formula	space group	system	method	computed band gap [eV]	observed
Ag1 Au1 Ni1 Pd3	P6̄m2	-	AM05	0.00	-
Al1 Fe14 Sn1	Cmmm	-	HSE12	0.00	-
In1 Se8 V4	R3̄m	-	HSE06	0.12	-
B6 Ra1	Pm3̄m	-	r²SCAN+rVV10	0.28	-
Ca2 P1 Rh1	Amm2	-	HSE06	0.00	-
Br1 Cd2 Cl3 O4 Pb4	P1	+0.75% isotropic strain within the (010) plane	rVV10	2.15	-
Ag1 Au1 Mn1(110)	I4mm	film 7.1 angstroms in thickness	HSEsol	0.00	-
β-MgMoO4	C2/m	-	r²SCANh	5.04	optical gap 4.97 eV (the energy at which the edge's Urbach tails converge, from 100 to 500 K, by optical absorption, on a single crystal)
Hg4 Po1 Te3	P4̄3m	-	r²SCAN+rVV10	0.00	-
BiNiO3	R-3	-	r²SCAN+U	0.00	BiNiO3 (triclinic distorted perovskite, P-1): band gap 1.1 eV (powder, soft X-ray emission and absorption)
Ag2 Cd1 Ga2 S8 Zn3	P1	-	HSE06	2.67	-
hexagonal yttrium oxide	P3̄m1	-	GW (G0W0 from r²SCAN)	6.33	Y2O3 (Ia-3): optical gap 5.61 eV (polycrystal, Tauc analysis of the UV absorption edge)
Cl6 Mg1 Te1	C2/m	-	r²SCAN+rVV10	2.71	-
F6 Ga1 Mg1 Tl1	Imma	-	HSE06	6.70	-
Ba1 Mg1 Pt2 Zn1	I4̄m2	-	HSE06	0.00	-
Ge1 La1 P1 Ru2	I4mm	-	HISS+SOC	0.00	-
YWO4	Cmmm	-3% biaxial strain in the (001) plane	AM05	0.00	-
Ag1 Pt3 Ti2	Pma2	-	r2SCAN	0.00	-
Ag2 Ba1 S2 Se2 Sn1	C2	-	HSE06	1.19	-
lanthanum indate	P2₁/m	-	HSE06	3.87	-
Cr1 Ir2 Rh1	Ama2	-	r2SCAN	0.00	-
Ge2 Pt2 Y1	I4/mmm	-	vdW-DF-cx	0.00	-
Ag4In4Se5S3	P1	-2% biaxial strain in the (001) plane	GW (G0W0 from r²SCAN)	0.99	-
I6 Nb1 Rb2	Fm3̄m	-	r2SCAN	0.00	-